Laboratory data

- KGa3 (I-4m2, 24 atoms per cell): volume of the conventional unit cell (measured) 583.3 Å³, or 24.30 Å³ per atom
- CePO4 (P21/c, 24 atoms per cell, diffraction): volume of the conventional unit cell (measured) 299.5 Å³, or 12.48 Å³ per atom
- Si3Bi4O12 (I-43d, Z = 4, diffraction): volume of the conventional unit cell (measured) 1088 Å³, or 14.32 Å³ per atom
- Ba2Nb5O9 (P4/mmm, Z = 1, X-ray diffraction): volume of the conventional unit cell (measured) 213 Å³, or 13.32 Å³ per atom
- TiO2 (Pbca, Z = 8, diffraction): volume of the conventional unit cell (measured) 257.4 Å³, or 10.73 Å³ per atom
- BaCu (P63/mmc, 8 atoms per cell): volume of the conventional unit cell (measured) 284.8 Å³, or 35.61 Å³ per atom
- Mn2Au (MoSi2 type, I4/mmm, Z = 2): volume of the conventional unit cell (measured) 95.72 Å³, or 15.95 Å³ per atom
- Fe3Si (D0_3, Fm-3m, 16 atoms per cell): volume of the conventional unit cell (measured) 179.8 Å³, or 11.24 Å³ per atom
- YFe4P12 (filled skutterudite, Im-3, 34 atoms per cell): volume of the conventional unit cell (measured) 472.7 Å³, or 13.90 Å³ per atom
- Nb5Se4 (Ti5Te4 type, I4/m, Z = 2): volume of the conventional unit cell (measured) 336.4 Å³, or 18.69 Å³ per atom
- SiC (wurtzite, P63mc, 4 atoms per cell, 298 K): volume of the conventional unit cell (measured) 41.36 Å³, or 10.34 Å³ per atom
- BaB2Rh2 (I4/mmm, 10 atoms per cell, diffraction): volume of the conventional unit cell (measured) 172.4 Å³, or 17.24 Å³ per atom
- Dy2FeGa8 (Ho2CoGa8 type, P4/mmm, 11 atoms per cell): volume of the conventional unit cell (measured) 198.5 Å³, or 18.04 Å³ per atom
- Na3La9B8O27 (P-62m, 47 atoms per cell, diffraction): volume of the conventional unit cell (measured) 598.1 Å³, or 12.73 Å³ per atom
- U2N2Te ((Na,Bi)2O2Cl type, I4/mmm, 10 atoms per cell): volume of the conventional unit cell (measured) 197.3 Å³, or 19.73 Å³ per atom
- NaWO3 (Pm-3m, Z = 1, diffraction): volume of the conventional unit cell (measured) 57.51 Å³, or 11.50 Å³ per atom
- Sr3MgPtO6 (K4CdCl6 type, R-3c, hexagonal axes, Z = 6, powder, X-ray Rietveld refinement): volume of the conventional unit cell (measured) 896.2 Å³, or 13.58 Å³ per atom
- Sm3S4 (Th3P4 type, I-43d, 28 atoms per cell): volume of the conventional unit cell (measured) 624.8 Å³, or 22.31 Å³ per atom
- ReO3 (ReO3 type, Pm-3m, 4 atoms per cell): volume of the conventional unit cell (measured) 52.78 Å³, or 13.19 Å³ per atom
- K2ReF6 (P-3m1, 9 atoms per cell, diffraction): volume of the conventional unit cell (measured) 138 Å³, or 15.34 Å³ per atom
- Ti2O3 (R-3c, hexagonal axes, Z = 6): volume of the conventional unit cell (measured) 312.9 Å³, or 10.43 Å³ per atom
- O (β, rhombohedral, R-3m, 6 atoms per cell, 28 K, hexagonal axes): volume of the conventional unit cell (measured) 106.6 Å³, or 17.77 Å³ per atom
- Ba2Nd2Ti2Cu2O11 (P4/mmm, 19 atoms per cell, diffraction): volume of the conventional unit cell (measured) 241.3 Å³, or 12.70 Å³ per atom
- La6Pd6P17 (La6Ni6P17 type, I-43m, 58 atoms per cell): volume of the conventional unit cell (measured) 1128 Å³, or 19.46 Å³ per atom
- FeH4C2O6 (C2/c, Z = 4, diffraction): volume of the conventional unit cell (measured) 518 Å³, or 9.96 Å³ per atom
- Ag (fcc, Fm-3m, 4 atoms per cell): volume of the conventional unit cell (measured) 68.42 Å³, or 17.10 Å³ per atom
- Nd2BiN (P4/nmm, 8 atoms per cell): volume of the conventional unit cell (measured) 201.9 Å³, or 25.23 Å³ per atom
- ZnH4C5N2O4 (P21/c, Z = 4, 298 K, diffraction): volume of the conventional unit cell (measured) 654.9 Å³, or 10.23 Å³ per atom
- K3SmAs2S8 (C2/c, 56 atoms per cell, 220 K, diffraction): volume of the conventional unit cell (measured) 1539 Å³, or 27.49 Å³ per atom
- Ba2CoReO6 (Fm-3m, 40 atoms per cell): volume of the conventional unit cell (measured) 527.1 Å³, or 13.18 Å³ per atom
- ThRh3 (Pm-3m, 4 atoms per cell, diffraction): volume of the conventional unit cell (measured) 70.91 Å³, or 17.73 Å³ per atom
- Ga2Y (AlB2 type, P6/mmm, 3 atoms per cell): volume of the conventional unit cell (measured) 63.31 Å³, or 21.10 Å³ per atom